Mg2PbHg4Se7 (R3m), external pressure of 2 GPa / hybrid DFT (HSE06) / volume 28.7 Å³ per atom
KMo3Se3 (P6_3/m), electrons in the conduction band / r²SCAN + SOC (remark: The undoped crystal's own electrons and holes change the coefficient by 10 μV/K or more up to 10²⁰ per cm³ at 300 K, up to 10²⁰ at 600 K and up to 10²¹ at 900 K, and the second set's often at heavier doping and lower temperature too. Those values hang on the overlap, and on giving electrons and holes the same relaxation time. r2SCAN can close a real gap. HSE06 gives these bands no gap) / Seebeck coefficient at 900 K and a carrier concentration of 1e+18 cm⁻³ -7 μV/K / Seebeck coefficient at 900 K and a carrier concentration of 1e+19 cm⁻³ -7 μV/K / Seebeck coefficient at 900 K and a carrier concentration of 1e+20 cm⁻³ -7 μV/K / Seebeck coefficient at 900 K and a carrier concentration of 1e+21 cm⁻³ -14 μV/K
Ba2AgF8 (Immm), T = 300 K / DFT (r2SCAN) / wavenumber below which modes carry 50% of the heat in a polycrystal with 100 nm grains 56 cm^-1 / wavenumber below which modes carry 90% of the heat in a polycrystal with 100 nm grains 209 cm^-1
Sc4MgAg5 (P4/mmm) / DFT (r2SCAN) (remark: metallic, and in good metals electrons carry most of the heat) / ratio of bulk to shear moduli (K/G) 2.49 / longitudinal sound velocity 4.51 km s⁻¹ / transverse wave speed cT 2.31 km s⁻¹ / average acoustic velocity 2.59 km s⁻¹ / Debye temperature (ΘD) 286 K / minimal lattice thermal conductivity (k_min) 0.70 W m⁻¹ K⁻¹
Ti3CoIr2 (P4/mmm) / DFT (r2SCAN) / R at λ = 450 nm 52 % / R at λ = 550 nm 52 % / R at λ = 633 nm 53 % / R at λ = 650 nm 53 %
ScCu2YO4 (P-3m1) / DFT (r2SCAN) / mass density 4.804 g cm⁻³ / mean NN distance 1.911 Å / unit-cell parameter a 3.381 Å / lattice parameter c 11.35 Å / average distance from the Y site to its 6 nearest neighbors 2.240 Å
crystalline Zr3NbN4–a-HfO2 interface, interfacial oxygen 2 nm⁻² / DFT (r2SCAN) (remark: a learned potential made the glass; this method failed its lab check) / eWF 4.081 eV
Ti6Nb2Bi (P2_1/m) / DFT (r2SCAN) / formation energy from the elements -0.04 eV atom⁻¹
AlB2-type TiB2 (P6/mmm), (10-11) surface, 10.1 Å film / DFT-LDA / work function Φ 4.86 eV [experimental value: TiB2 (P6/mmm): work function 4.1 eV (298 K)]
zinc diphosphide (I4_122) / PET-OMAD-S (machine-learned potential) / isotropic shear modulus μ (Hill approximation) 37.67 GPa / aggregate Young's modulus Y (VRH) 93.86 GPa / elastic tensor component C11 77.45 GPa / elastic tensor component C12 45.69 GPa / elastic tensor component C13 48.64 GPa / elastic tensor component C33 129.2 GPa [experimental value: ZnP2 (P41212): shear modulus 39.3 GPa (single crystal, ultrasonic velocities)]
TaPd5Al4 (P4/mmm) / DFT (r2SCAN) / avg. Bader charge (Ta) 1.00 e / avg. Bader charge (Pd) -1.68 e / avg. Bader charge (Al) 1.85 e
antiferrodistortive strontium titanium trioxide, yttrium substitutional on titanium, substitution level 1/8 / DFT (r2SCAN) / unit-cell parameter a 5.590 Å / lattice parameter c 7.978 Å / ⟨d⟩ from the doped site to its 6 NNs 2.161 Å / ΔV_atom/V_atom 4.064 %
ilmenite NiTiO3 (R-3) / CAM-B3LYP (remark: not the ground state) / calculated widest DOS gap near the Fermi level EF 7.020 eV / calculated energy separation between the highest filled and lowest empty states 7.020 eV / maximum local spin moment 1.735 μ_B [experimental value: ordered moment 2.25 μB (for Ni)]
ScNi4Sn (F-43m) / DFT (PBEsol) / shear modulus 68 GPa / modulus of elasticity 179 GPa
Ti4Au2CN (P-3m1) / DFT (r2SCAN) / optical absorption per unit volume of a small spherical particle in water between 400 and 700 nm 16 μm²/μm³ / optical absorption per unit volume of a small spherical particle in water between 700 and 1350 nm 4.9 μm²/μm³
Sr2PtCuN (P4/mmm) / DFT (r2SCAN) / bulk modulus 74 GPa
Ti6C (P-31m) / PET-OMAD-S (machine-learned potential) / lowest Γ-point phonon frequency excluding acoustic modes (imaginary reported as negative) 149.6 cm^-1
Ca4PNBr2 (P2/m) / PET-OMAD-S (machine-learned potential) / lowest Γ-point phonon frequency excluding acoustic modes (imaginary reported as negative) 62.14 cm^-1
rock-salt calcium monosulfide (Fm-3m), native calcium interstitial / hybrid DFT (HSE06) (remark: further charges may be stable) / (2+/+) level relative to the valence band maximum 3.21 eV / (2+/+) level's depth below the conduction band minimum 0.20 eV / (+/0) level relative to the valence band maximum 3.37 eV / (+/0) level's depth below the conduction band minimum 0.05 eV
Ba6Y2Al4O15 (P2/c) / r²SCAN + SOC / valence-band spin-splitting energy 0.00 meV / linear spin-splitting coefficient for holes 0.00 eV Å / spin-splitting energy ΔE (CB) 0.00 meV / CB spin-splitting coefficient α 0.00 eV Å
magnesium diselenite (Pbcn), sulfur substitutional on oxygen, Wyckoff position 4c at (0, 0.43, 0.25), growth conditions giving the defect its lowest formation energy / r²SCAN with HSE06 band edges (remark: further charges may be stable) / formation energy E_f of the defect with charge 0 for a Fermi level at the top of the valence band 4.06 eV
CsTl2TiBr6 (C2/m) / hybrid DFT (HSE06) / calculated bandgap 2.64 eV
PbPoS3 (R3c) / r²SCAN+rVV10 / bulk modulus 37 GPa
BaAu2O2 (I41/amd) / WC / calculated bandgap 1.60 eV
Ba2FeSbS5 (Pnma) / PBEsol+U, on the structure from r²SCAN+rVV10, of the electrons alone, at long wavelengths / Δn 0.029 / refractive index 2.708
InSb2O4Br (P4/mmm) / DFT (r2SCAN) / strong optical absorption onset E_onset at 10 μm⁻¹ 3.160 eV / R at 589 nm 20.82 % / refractive index at 589 nm 2.678 / imaginary refractive index (589 nm) 0.039 / refractive index at 193 nm 1.781 / imaginary refractive index (193 nm) 2.092
NiIr3 (P4/mmm) / DFT (r2SCAN) / formation energy from the elements 0.02 eV atom⁻¹
Zr6Pt7Al16 (Fm-3m), (111) surface, ending in 3 Zr over 3 Al / DFT (r2SCAN) / work function Φ 4.08 eV
BaFe2S4 (I422), (1 0 0) surface plane / DFT (r2SCAN) / surface energy per unit area 0.27 J/m²
V6Cr5Rh (Immm) / DFT (r2SCAN) / ρλ along the worst axis 13.0 ×10⁻¹⁶ Ω m² / current spin polarisation P -7 %
CdBe4Te5 (I-4) / DFT (r2SCAN) / optical dielectric constant calculated with r2SCAN 7.13
Fe5Ni6Ge (Immm), (0 1 1) surface plane / DFT (r2SCAN) / work function Φ 4.51 eV